* tetragonal MnCo₂Pd (P4mm, tetragonal), (110) surface plane, 7.8 Å film: PET-OMat-S (machine-learned potential) surface energy 1.88 J/m2
* rhombohedral ordered AlTe₀.₅Se₀.₅ (R3m, rhombohedral), freestanding sheet, 2 layers: PBE+D3(BJ) cleavage energy 0.29 J/m2
* cubic strontium fluoride, (111) surface plane, 16.9 Å film: DFT (PBEsol) calculated band gap 6.32 eV
* trigonal BaMg₂RhH₈ (P3̄m1, trigonal): r²SCAN+rVV10 net magnetic moment 0.00 μB/atom
* trigonal CsPb₃Sn₂ (P3̄m1, trigonal): r²SCAN+rVV10, from the optical spectrum plasma energy of the free electrons 5.08 eV
* monoclinic BeSnF₄ (P2/c, monoclinic): rev-vdW-DF2 net magnetic moment 0.00 μB/atom
* tetragonal ordered W₀.₅Mo₂.₅Pt (P4̄m2, tetragonal): DFT (PBEsol) lowest optical phonon at the zone centre (negative if imaginary) 92.65 cm⁻¹
* Cd2Al6Se2S9 (P1): DFT (r2SCAN) density 3.15 g/cm³, energy above competing phases 13 meV/atom, cohesive energy 4.05 eV/atom
* In2ZrBr6 (P21/c): hybrid DFT (HSE06) calculated band gap 2.58 eV
* CrFe2Ni (P4/mmm): DFT (r2SCAN) net magnetic moment 0.47 μB/atom
* CdZnSe2 (P3m1), on the lattice of MgZnSe2: PW91 calculated smallest direct gap 0.861 eV; vs experimental value: unstrained CdZnSe2 (alloy, F-43m): band gap = 2.1 eV (experimental value quoted from Adachi's 2009 compilation)
* W3ReC3 (P63mc): r²SCAN+rVV10 net magnetic moment 0.00 μB/atom
* trigonal PbHg₃Si₂F₁₈ (P3̄, trigonal): HSE06+D3 calculated least direct gap 4.12 eV, density 6.11 g/cm³, energy above competing phases 1 meV/atom
* LaOs2B2 (Fddd): r²SCAN with the coupling to phonons Sommerfeld coefficient γ in r2SCAN 4.50 mJ/(mol K²)
* trigonal WMo₂Se₂S₄ (P3m1, trigonal): r²SCAN+D4 (remark: or more) electron mass in the heaviest direction 50 mₑ
* tetragonal Pt₅InGe (P4/mmm, tetragonal): DFT (r2SCAN) net magnetic moment 0.00 μB/atom
* tetragonal LiB₃ (P4/mbm, tetragonal): the RPA on formation and cohesion (on PBEsol's orbitals) cohesive energy by the RPA 4.74 eV per atom, formation energy by the RPA -0.25 eV per atom
* monoclinic Y₄HgCl₁₂ (C2/m, monoclinic): r²SCAN+rVV10 formation energy -2.52 eV/atom
* K3SbS2F4 (C2): DFT (r2SCAN) density 2.94 g/cm³, energy above competing phases 28 meV/atom, cohesive energy 3.61 eV/atom
* cubic perovskite potassium tantalate, at 20 GPa: LAK mean electron effective mass 0.42 m_e; vs experimental value: KTaO3 (perovskite, Pm-3m) at ambient pressure: electron mass = 0.8 m_e (density-of-states, Seebeck coefficient)
* RhPdAg2Cd4 (P4mm): r²SCAN+rVV10 bulk modulus 113 GPa
* alpha-cesium lead iodide: hybrid DFT (HSE06) calculated least direct gap 1.80 eV
* monoclinic ZnMnFe₄O₈ (Cm, monoclinic): r²SCAN+U volume 10.9 Å³/atom
* Hg3HfCl6 (C2/m): HSE06+D3 calculated band gap 2.71 eV
* orthorhombic sodium iron arsenide (NaFeAs) (Pnma, orthorhombic): the learned potential PET-OMATPES, at its own relaxed structure and not DFT's volume in a learned potential, at its own relaxed structure 18.06 Å³ per atom, formation energy in a learned potential, at its own relaxed structures -0.241 eV per atom, energy above rivals in a learned potential, at its own relaxed structures 114 meV per atom
* rhombohedral H₃SI (R3m, rhombohedral): r²SCAN+D4 volume 17.9 Å³/atom
* rhombohedral Na₃TlF₆ (R3, rhombohedral), gap: HSE06, wavelength: 589, thickness: 500: r²SCAN+rVV10 calculated Kane energy of the transition across the least direct gap 0.05 eV
* tetragonal Co₃Ni₂Zn (P4/mmm, tetragonal): DFT (r2SCAN) largest atomic moment 2.02 μB, magnetisation 0.00 T, size of the spin polarisation at Fermi level 0.0 %, lead of parallel spins over the best other order -6 meV per magnetic atom
* TiSn4S10 (C2/m), sheet, 1 layer: PET-MAD-S 1.6+D3(BJ) (machine-learned potential) cleavage energy 0.32 J/m2
* B2 AlIr (Pm3̄m, cubic): DFT (PBEsol) (remark: without LO-TO splitting) highest zone-center phonon frequency 294 cm-1
* cubic In₃BP₄ (P4̄3m, cubic): DFT (PBEsol) mean electron effective mass 0.27 m_e
* rhombohedral ordered Hg₀.₅Zn₀.₅S (R3m, rhombohedral): PET-OMAD-S (machine-learned potential) volume 22.1 Å³/atom